DFT results

r2SCAN gives Mo₂CuCsO₈ in P-3m1, trigonal a density ρ of 3.86 g/cm³, an energy above the convex hull of competing phases of 61 meV/atom and a cohesive energy Ec of 5.02 eV atom⁻¹.
PBE gives ZrAl₂BaO₆ in P4/mmm, tetragonal a theoretical minimum direct energy gap of 2.150 eV.
r2SCAN predicts that Al₄LaCsSi₄ in P-3m1, trigonal has a density ρ of 3.36 g/cm³, a cohesive energy Ec of 4.03 eV atom⁻¹ and a DOS(EF) of 0.195 per eV per atom.
r2SCAN+rVV10 gives SnFr₂As₂ in Ibam, orthorhombic a density ρ of 5.83 g/cm³ and an energy above the convex hull of competing phases of -54 meV/atom.
r2SCAN predicts that Fe₂Zn₂S₅ in P1, triclinic has a density ρ of 3.61 g/cm³, an energy above the convex hull of competing phases of 76 meV/atom and a cohesive energy Ec of 3.66 eV atom⁻¹.
r2SCAN+rVV10 predicts that CuAlCl4 in Pc has a formation energy of -1.4 eV atom⁻¹.
r2SCAN+rVV10 gives BaSrTiGeO6 in Pmmm a density ρ of 6.21 g/cm³, an energy above the convex hull of competing phases of 36 meV/atom and a cohesive energy Ec of 6.03 eV atom⁻¹.
r2SCAN+rVV10 gives RhRuSb₂ in P2₁/m, monoclinic a formation energy of -0.4 eV atom⁻¹.
r2SCAN+rVV10 gives Ge₃As₂S₃ in Pmn2₁, orthorhombic (remark: or more) an effective hole mass mh* along the direction of largest mass of 50 m0.
In experiments on unstrained Ir (fcc, Fm-3m), the density is 22.42 g/cm³ (293 K). PBEsol gives fcc Ir in Fm-3m (-1.5% biaxial strain in the (001) plane) a density ρ of 23.13 g/cm³, an avg. NN distance rNN of 2.668 angstrom, a d_min(Ir–first shell) of 2.668 angstrom, a longest center-to-vertex distance in the Ir coordination polyhedron of 2.705 angstrom and a relative change in the (001) interplanar spacing of 1.241 %.
PBE gives CsCl-type AlIr (remark: without LO-TO splitting) a highest Γ-point phonon frequency of 280 cm⁻¹.
HSE06@PBE gives a free-standing 2D crystal of ordered Sn₀.₂₅Ge₀.₇₅Se (+0.8% biaxial strain in its plane) a theoretical minimum direct energy gap of 1.657 eV.
PBE gives GaBPSb in R3m, rhombohedral a V/N of 20 Å³ per atom.
r2SCAN gives ScThGe(001) in I4/mmm, tetragonal a work function of 2.8 eV.
r2SCAN linear response gives Ni₆Mn₂H in Fm-3m, cubic (transition: Curie) a θCW (linear response) of 1643 K and a magnon bandwidth from linear-response theory of 211 meV.
PBE+D3(BJ) predicts that Pt₂TiSe₆ in P-3m1, trigonal has a lattice constant a of 3.688 angstrom, a lattice constant c of 15.65 angstrom, a density ρ of 8.209 g/cm³ and an avg. NN distance rNN of 2.533 angstrom.
r2SCAN predicts that Sr3Zn3Sb4 in I-43d has a net spin moment of 0.0 Bohr magnetons per atom.
PBEsol predicts that α-Tl (at 2 GPa) has a wavenumber of the lowest-lying optical phonon at the Brillouin zone centre (negative if imaginary) of 34.93 cm⁻¹.
r2SCAN gives ScBe5 in P6/mmm a ρ(300 K) for 8 nm × 8 nm wire from r2SCAN of 15.8 μΩ-cm.
MS2 gives cubic CdF₂ (+0.8% biaxial strain in the (001) plane) an energy relative to the unstrained structure of 0.744 meV/atom and a ⟨σ∥⟩ (tension positive) of 1.547 GPa.
r2SCAN gives SrPd5As3 in Cmcm a V/N of 19 Å³ per atom.
PBEsol predicts that wurtzite AlN (+2.4% biaxial strain in the (0001) plane, other dimensions held) has an energy relative to the unstrained structure of 17.52 meV/atom and a ⟨σ∥⟩ (tension positive) of 11.17 GPa.
r2SCAN+rVV10 predicts that ZrSBr in Pmmn, orthorhombic has a formation energy of -1.8 eV atom⁻¹.
As measured, unstrained Al4C3 (R-3m) has a highest zone-centre phonon of 864.4 cm⁻¹ (powder, Raman). PBEsol gives rhombohedral Al₄C₃ (-0.8% biaxial strain in the (0001) plane) (remark: without LO-TO splitting) a highest Γ-point phonon frequency of 856 cm⁻¹.
r2SCAN+U, at 300 K with vibrations gives Ac2FeAlO6 in Fm-3m a mean atomic volume at room temperature including lattice vibrations from r2SCAN with a Hubbard U correction of 12.24 Å³ per atom.
r2SCAN+U+rVV10 predicts that Co3Mo2Br12 in P31m has a density ρ of 4.87 g/cm³ and an energy above the convex hull of competing phases of 0 meV/atom.
HSE06 gives AlTl₃F₆ in C2/m, monoclinic a theoretical band gap Eg of 4.8 eV.
r2SCAN+rVV10 predicts that BeLi₂O₂ in P-3m1, trigonal has a density ρ of 2.64 g/cm³, an energy above the convex hull of competing phases of 379 meV/atom and a cohesive energy Ec of 4.60 eV atom⁻¹.
Experiment gives MnO2 (phase not stated) a bulk modulus of 340 GPa (polycrystal, adiabatic, Birch-Murnaghan fit, initial density 4.31 g/cm3, shock-wave Hugoniot). r2SCAN+U predicts that MnO₂ in Fd-3m, cubic has an incompressibility of 112 GPa.
PBEsol gives In₄CdRb₂As in P4/nmm, tetragonal a theoretical band gap Eg of 0.0 eV.
PBEsol predicts that MoW2 in I4/mmm has a near-Fermi-level density of states (DOS, window half-width ≈ 0.2 eV) of 0.518 states/eV per atom, an average Fermi velocity of 7.298 10⁵ m/s, a direction-averaged Drude plasma frequency of 7.906 eV, an intraband plasma frequency ωp (E ∥ ab) of 7.912 eV, a Drude plasma energy ħω_p along the c axis of 7.893 eV and a bulk resistivity × MFP, directional mean of 7.313 10⁻¹⁶ Ω m².
In the lab, BiAgS2 (P-3m1) shows a volume of 22.79 Å³/atom (diffraction). r2SCAN+D4 predicts that BiAgS₂ in R-3m, rhombohedral has a V/N of 22 Å³ per atom.